## Mo(110) [Im-3m]/ZrO<sub>2</sub>(111) [Fm-3m] interface
r2SCAN+rVV10 with HSE06 band edges results
remark: this method failed a lab check: a barrier's change between two metals on one substrate
n-type barrier height: 1.24 eV
p-type barrier height: 3.75 eV

## ZnTa2O6 (Pbcn), (131) surface, ending in 2 O over O, from the bulk band edges
HSE06 results
CBM depth below vacuum: 4.0 eV

## AlAsP (P content 12.5%)/AlAs heterojunction (substrate: AlAs(001))
HSE06+SOC results
conduction band offset of AlAs with respect to AlAs<sub>0.875</sub>P<sub>0.125</sub>: 0.077 eV
valence band offset of AlAs<sub>0.875</sub>P<sub>0.125</sub> with respect to AlAs: -0.036 eV
calculated band gap E<sub>g</sub> of AlAs<sub>0.875</sub>P<sub>0.125</sub>: 1.951 eV
calculated band gap E<sub>g</sub> of AlAs: 1.992 eV

## CuPt<sub>4</sub>Fe<sub>3</sub> (P4/mmm, no. 123)
r²SCAN results
D<sub>calc</sub>: 15.18 g/cc
energy above the lowest-energy combination of other phases: 14 meV per atom
atomization energy per atom: 5.40 eV per atom
Fermi-level density of states: 0.51 per eV per atom

## GaBa<sub>2</sub>GeN (P2<sub>1</sub>/m, no. 11), at 600 K
r2SCAN+rVV10 results
a-axis κ<sub>ph</sub> within one 100 nm crystallite: 0.86 W m-1 K-1
phonon thermal conductivity in the b direction inside one 100 nm grain: 1.6 W m-1 K-1
c-axis κ<sub>ph</sub> within one 100 nm crystallite: 0.76 W m-1 K-1

## DyH<sub>2</sub>(110) [Fm-3m]/Ba<sub>2</sub>ZrS<sub>4</sub>(001) [I4/mmm] interface
r2SCAN+rVV10 with HSE06 band edges results
remark: this method failed a lab check: a barrier's change between two metals on one substrate; 4f levels left out
n-type barrier height: -1.23 eV
p-type barrier height: 2.59 eV

## Li<sub>7</sub>Ge<sub>2</sub> (Cmmm, no. 65)
r2SCAN+SOC results
remark: The undoped crystal's own electrons and holes change the coefficient by 10 μV/K or more up to 10²¹ per cm³ at 300 K, up to 10²¹ at 600 K and up to 10²¹ at 900 K, and the second set's often at heavier doping and lower temperature too. Those values, of which some even have their sign reversed, hang on the overlap, and on giving electrons and holes the same relaxation time. r2SCAN can close a real gap. HSE06 gives these bands no gap
Seebeck coefficient along a at zero doping and T = 300 K: -15 μV K⁻¹
Seebeck coefficient along a at zero doping and T = 600 K: -30 μV K⁻¹
Seebeck coefficient along a at zero doping and T = 900 K: -38 μV K⁻¹
intrinsic Seebeck coefficient along the b axis at 300 K: -8 μV K⁻¹
intrinsic Seebeck coefficient along the b axis at 600 K: -16 μV K⁻¹
intrinsic Seebeck coefficient along the b axis at 900 K: -17 μV K⁻¹

## AlIrCa<sub>2</sub> (R3m, no. 160)
r2SCAN+rVV10 results
DOS at the Fermi level: 0.59 per eV per atom

## La3RhO7 (Cmcm)
r²SCAN results
mean combined spin moment of each Rh atom and the polarization it induces: 2 μ_B

## a-SiN<sub>0.075</sub> (density 2.264 g/cm³)
r2SCAN+rVV10 results
remark: a learned potential made the glass
isotropic pressure: -1.7 GPa

## Ni2SiO4 (Fd-3m)
rev-vdW-DF2 results
orientation-averaged shear modulus G: 89.9 GPa
aggregate Young's modulus: 236 GPa
isotropic Poisson's ratio: 0.311
second-order elastic constant C<sub>11</sub>: 339 GPa
second-order elastic constant C<sub>12</sub>: 143 GPa
second-order elastic constant C<sub>13</sub>: 143 GPa
lab value: shear modulus = 106 GPa (spinel, single crystal, 298 K), C11 = 366 GPa (single crystal, 293 K, Brillouin spectroscopy), C12 = 155 GPa (spinel, single crystal, 298 K); Ni2SiO4 (olivine, Pnma): Poisson's ratio = 0.29 (single crystal, 298 K, Hill average of single-crystal constants, Brillouin scattering)

## Np<sub>3</sub>O<sub>8</sub>F<sub>2</sub> (P-1, no. 2)
r2SCAN+rVV10 results
net μ<sub>spin</sub> (SOC): 0.95 μB per formula unit

## film of Pt<sub>2</sub>Si(101) [I4/mmm] on MnTe(0001) [P6<sub>3</sub>/mmc]
r2SCAN+rVV10 results
shortest distance across the interface: 2.73 Å
interface dipole: -0.17 eV

## Co2ZnGa5 (P42/m)
r²SCAN results
d ln μ/d ln V of the magnetic moment μ: 2.60
K: 111 GPa

## CuCrTe<sub>4</sub> (P2/m, no. 10), +1.5% biaxial strain in the (100) plane
GGA-PBEsol results
softest optical mode frequency at q = 0 (negative if unstable): 51.67 cm-1

## YbLa<sub>3</sub>O<sub>4</sub>Se<sub>3</sub> (Amm2, no. 38)
r²SCAN results
ΔE<sub>hull</sub>: 17 meV per atom
atomization energy per atom: 5.99 eV per atom
D<sub>calc</sub>: 6.63 g/cc
DFT+SOC formation energy: -3.019 eV per atom

## AgSb<sub>2</sub>As (P4mm, no. 99)
r²SCAN results
reflectance trough wavelength: 450 nm
reflectivity at the dip: 71 %

## NiTi4O4(PO4)4 (P21/c)
r2SCAN+U results
ΔE<sub>hull</sub>: 68 meV per atom
D<sub>calc</sub>: 3.31 g/cc

## MoGaO<sub>4</sub>F (P4/nmm, no. 129)
r²SCAN results
harmonic average of the effective mass of holes over crystal directions: 2.313 m0

## L21 InAu<sub>2</sub>Ti
PET-OMAD-S (machine-learned potential) results
softest optical mode frequency at q = 0 (negative if unstable): 82.64 cm-1

## CoMoP (Pnma, no. 62)
r²SCAN results
root mean square Fermi velocity: 2.57 10⁵ m/s
Drude plasma frequency for E ∥ a: 1.54 eV
plasma frequency along the b axis: 2.71 eV
ω<sub>p</sub>,c: 2.37 eV

## LaAlO3 (Cmcm), Mg on Al's site, site 4c at 0 0.41 0.25
r2SCAN with HSE06 band edges results
remark: further charges may be stable
acceptor ionization energy (0/1-): 1.29 eV
(0/1-) defect level below the bottom of the conduction band: 4.79 eV

## Ni<sub>2</sub>ScGe<sub>3</sub> (I4/mmm, no. 139)
GGA-PBEsol results
incompressibility: 128 GPa

## Fe<sub>2</sub>Cs<sub>3</sub>S<sub>4</sub> (Pnma, no. 62)
r2SCAN+rVV10 results
ratio of bulk modulus to shear modulus: 1.94
longitudinal wave speed c<sub>L</sub>: 3.30 km/s
shear sound velocity: 1.82 km/s
mean acoustic wave velocity: 2.03 km/s
Debye temperature: 195 K
minimum lattice contribution to the thermal conductivity: 0.40 W m-1 K-1